Computed values

Crystal  Symmetry  Case  measured  Method  Remark  Result
Na$_{2}$BeGeSe$_{3}$S  P1  -  -  DD-RSH-CAM  -  computed E$_{g}$ (direct) 3.834 eV
Mg2SeTe  I-42d  +1.5% biaxial strain in the (100) plane  -  evGW0@PBEsol  -  computed E$_{g}$ (direct) 3.596 eV
strontium phosphide (Sr$_{3}$P$_{2}$)  P-3m1  -  -  r²SCAN+D4  -  computed E$_{g}$ (direct) 1.453 eV
FrRb$_{2}$Ag$_{3}$Sb$_{2}$  R-3m  -  -  DFT-HSE06  -  computed E$_{g}$ (direct) 1.795 eV
CaLaAgSe$_{3}$ (001) surface  P2$_{1}$/m  film thickness 17.9 Å  -  DFT-r2SCAN  -  computed E$_{g}$ (direct) 1.286 eV
Ga$_{3}$AlBP$_{5}$  Imm2  at the lattice parameters of Ga$_{3}$AlBAs$_{5}$  -  TASK  -  computed E$_{g}$ (direct) 1.432 eV
Au2BrI  P-421m  -  -  GW (G0W0 from HSE06)  -  computed E$_{g}$ (direct) 2.819 eV
chalcopyrite magnesium silicon arsenide  -  -3% (110) biaxial strain, out-of-plane dimension fixed  unstrained MgSiAs2 (I-42d): optical gap = 1.83 eV (at an unstated temperature)  sX-LDA  -  computed E$_{g}$ (direct) 1.334 eV
cadmium sulphide (CdS)  R3m  pressurized to 6 GPa  CdS (P63mc) at ambient pressure: hole mass = 0.81 m_e (300 K); CdS (greenockite, P63mc) at ambient pressure: band gap = 2.4 eV  DFT-HSE06  -  computed E$_{g}$ (direct) 2.359 eV; harmonic average of the effective mass of holes over crystal directions 0.398 mₑ
zinc telluride (ZnTe)  F-43m  +0.75% shear deformation between [110] and [001]  unstrained ZnTe (F-43m): band gap = 2.2 eV (approximate)  DD-r²SCANH  -  computed E$_{g}$ (direct) 2.366 eV
CuBiW$_{2}$O$_{8}$  P1  pressurized to 10 GPa  CuBiW2O8 (P1) at ambient pressure: smallest direct gap = 1.95 eV (powder, optical absorption)  DFT-HSE06  -  computed E$_{g}$ (direct) 1.383 eV
Ca$_{2}$PtH$_{4}$  I4/mmm  -  -  DFT-HSE06  -  computed E$_{g}$ (direct) 1.087 eV
Ba2AgSi  -  (11-20) film, about 9 Å thick (on the ordered crystal's own axes), with Cu for the outermost Ag  -  DFT-HSE06  doubtful: the cells may be in different spin or electronic states, so their differences needn't come from the stated change  computed E$_{g}$ (direct) 0.387 eV
Bi$_{3}$NbO$_{7}$  C222$_{1}$  -  -  DD-RSH-CAM  -  computed E$_{g}$ (direct) 3.564 eV
Au$_{2}$CdSiS$_{4}$  Pmn2$_{1}$  -  -  vdW-DF2  -  computed E$_{g}$ (direct) 1.308 eV
BaHfWN$_{4}$  P2$_{1}$/m  -  -  DFT (LDA)  -  computed E$_{g}$ (direct) 1.919 eV